Calculations on SeS2 (space group P1) with DFT-LDA (remark: doubtful: it relaxed to a cell whose proportions differ from the given one's by over 8%) yield a computed maximum gap around the Fermi energy of 1.010 eV and a computed highest occupied to lowest unoccupied eigenvalue gap of 1.010 eV.

As measured, undoped FeSi2 (β, orthorhombic, Cmce) has a band gap of 0.87 eV (298 K, direct). Calculations on substitutional osmium on the iron site (OsFe) (site 2 of 2) in β-iron disilicide (1/8 substitution) with DD-PBE0 yield a computed maximum gap around the Fermi energy of 0.868 eV and a computed highest occupied to lowest unoccupied eigenvalue gap of 0.868 eV.

In the lab, Si3N4 (Fd-3m) shows a band gap of 4.85 eV (powder, soft X-ray emission and absorption). With hybrid DFT (HSE06), we obtain for beta-Si3N4 (space group P63/m) a computed maximum gap around the Fermi energy of 5.790 eV and a computed highest occupied to lowest unoccupied eigenvalue gap of 5.790 eV.

With hybrid DFT (HSE06), we obtain for In3Ga5As7Sb (space group P1) a computed maximum gap around the Fermi energy of 0.313 eV and a computed highest occupied to lowest unoccupied eigenvalue gap of 0.313 eV.

As measured, ScVO4 (I41/amd) has an optical gap of 3.49 eV (77 K, lowest band of the luminescence excitation spectrum). Calculations on zircon-type scandium orthovanadate (space group I41/amd, No. 141) with DD-r2SCANH yield a computed maximum gap around the Fermi energy of 4.994 eV and a computed highest occupied to lowest unoccupied eigenvalue gap of 4.994 eV.

With hybrid DFT (HSE06), we obtain for substitutional carbon on the nitrogen site (CN) (next to 2 Ge and 1 Hf) in HfGeN2O (space group Cm, No. 8) (1/14 substitution) a computed maximum gap around the Fermi energy of 2.774 eV, a computed highest occupied to lowest unoccupied eigenvalue gap of 2.774 eV and a net spin magnetisation per cell of 1 μB.

Calculations on substitutional antimony on the silicon site (SbSi) in gamma-YPS (1/8 substitution) with TM yield a computed maximum gap around the Fermi energy of 2.340 eV and a computed highest occupied to lowest unoccupied eigenvalue gap of 0.842 eV.

Calculations on substitutional antimony on the indium site (SbIn) in TlSe-type In0.5Ga0.5Te (space group I4/mcm, No. 140) (1/8 substitution) with HISS+SOC yield a computed maximum gap around the Fermi energy of 0.249 eV and a computed highest occupied to lowest unoccupied eigenvalue gap of 0.249 eV.

Experimentally, undoped MgGeO3 (Pbca) has an optical gap of 5.68 eV (polycrystal, 295 K, diffuse reflectance). With hybrid DFT (HSE06), we obtain for Sn substituting for Mg in ilmenite-type MgGeO3 (space group R-3) (1 in 8) a computed maximum gap around the Fermi energy of 3.071 eV and a computed highest occupied to lowest unoccupied eigenvalue gap of 2.750 eV.